Computed values

DFT (r2SCAN) gives hexagonal Pb₃La₂Sr₃ [P6₃/mcm, hexagonal] an E_form of -0.73 eV per atom. hybrid DFT (HSE06) predicts that monoclinic Be₆Zn₄Ge₃Si₇N₂₀ [Pc, monoclinic] has an E_form of -0.91 eV per atom. In the lab, MnB2 (P6/mmm) shows a formation enthalpy of -94.2 kJ/mol (298 K). DFT-PBEsol predicts that orthorhombic MnB₂ [Pmmn, orthorhombic] has an E_form of -0.40 eV per atom. DFT (r2SCAN) predicts that HfFeCo4 [F-43m] has an E_form of -0.17 eV per atom. r²SCAN+U predicts that trigonal Ra₃Fe₂CmO₉ [P-3m1, trigonal] has an E_form of -2.41 eV per atom. r²SCAN+rVV10 gives C16H15N5O [P-1] an E_form of -0.01 eV per atom. r²SCAN+U predicts that monoclinic CuNaO₂ [C2/m, monoclinic] has an E_form of -1.14 eV per atom. LAK gives tetragonal BiBa₂O₃F [P4/nmm, tetragonal] (remark: doubtful: it includes the strain energy of another functional's geometry) an E_form of -2.55 eV per atom. DFT-PBEsol predicts that hexagonal AuScHg [P-62m, hexagonal] has an E_form of -0.61 eV per atom. DFT (r2SCAN) predicts that tetragonal ThNCl [P4/nmm, tetragonal] has an E_form of -2.44 eV per atom. When TiMgO3 (R-3) is measured, the formation enthalpy is -1570 kJ/mol (298 K, Kubaschewski's thermochemical tables). revTPSS gives ilmenite TiMgO₃ (remark: doubtful: it includes the strain energy of another functional's geometry) an E_form of -2.99 eV per atom. DFT (r2SCAN) predicts that TiRhPd2 [P4/mmm] has an E_form of -0.63 eV per atom. DFT (r2SCAN) gives monoclinic RhLi₅O₄ [C2/m, monoclinic] an E_form of -1.78 eV per atom. PET-OMat-S (machine-learned potential) predicts that Ba2Mg2BiSbH2 [P21/m] (2 + 2 superlattice) has an E_form of -0.66 eV per atom. As measured, CaAl2O4 (P21/c) has a formation enthalpy of -2321.3 kJ/mol (298 K). r²SCAN+rVV10 gives CaAl2O4 [P21/m] an E_form of -3.38 eV per atom. DFT (r2SCAN) gives orthorhombic RuY₃O₇ [Amm2, orthorhombic] an E_form of -3.05 eV per atom. r²SCAN+rVV10 predicts that rhombohedral Ga₂Cu₂La₄Si₂BrF [R3m, rhombohedral] has an E_form of -1.31 eV per atom. DFT (r2SCAN) predicts that tetragonal Rh₅FeTi₄ [P4/mmm, tetragonal] has an E_form of -0.69 eV per atom. DFT (LDA) gives monoclinic Sr₇BaSi₁₆ [Pm, monoclinic] (remark: doubtful: it includes the strain energy of another functional's geometry) an E_form of -0.34 eV per atom. DFT (LDA) gives orthorhombic Nb₂HfTi₃GeSi₂ [Amm2, orthorhombic] (remark: doubtful: it includes the strain energy of another functional's geometry) an E_form of -0.72 eV per atom. mBEEF gives orthorhombic Al₃Cu₂NiHfSc₂ [Amm2, orthorhombic] (remark: doubtful: it includes the strain energy of another functional's geometry) an E_form of -0.57 eV per atom. DFT-PBEsol gives orthorhombic Pt₃GeS₄ [Pmm2, orthorhombic] an E_form of -0.10 eV per atom. WC predicts that rhombohedral SnZnNa₂Cl₆ [R3, rhombohedral] has an E_form of -1.58 eV per atom. DFT (r2SCAN) gives hexagonal Zn₃Mg [P6₃/mmc, hexagonal] an E_form of -0.08 eV per atom. DFT (LDA) gives LaNi4In [Cmmm] (remark: doubtful: it includes the strain energy of another functional's geometry) an E_form of -0.31 eV per atom. DFT (r2SCAN) gives TiNbVZn [P4mm] an E_form of -0.07 eV per atom. mBEEF predicts that monoclinic AlGa₃P₂Bi₂ [C2, monoclinic] (remark: doubtful: it includes the strain energy of another functional's geometry) has an E_form of -0.20 eV per atom. DFT (r2SCAN) predicts that orthorhombic Gd₃Si₂O₈Br [Ima2, orthorhombic] has an E_form of -3.39 eV per atom. PET-OMat-S (machine-learned potential) predicts that orthorhombic Ti₂FeSi₂ [Immm, orthorhombic] has an E_form of -0.69 eV per atom. HSEsol predicts that orthorhombic Cu₂AgRbCl₄ [I222, orthorhombic] has an E_form of -1.00 eV per atom. DFT-PBEsol predicts that monoclinic Al₂Ni₃Co [Cm, monoclinic] has an E_form of -0.34 eV per atom. As measured, Ni4B3 (Pnma) has a formation enthalpy of -179.1 kJ/mol (orthorhombic, 298 K). optB86b-vdW predicts that orthorhombic Ni₄B₃ has an E_form of -0.29 eV per atom.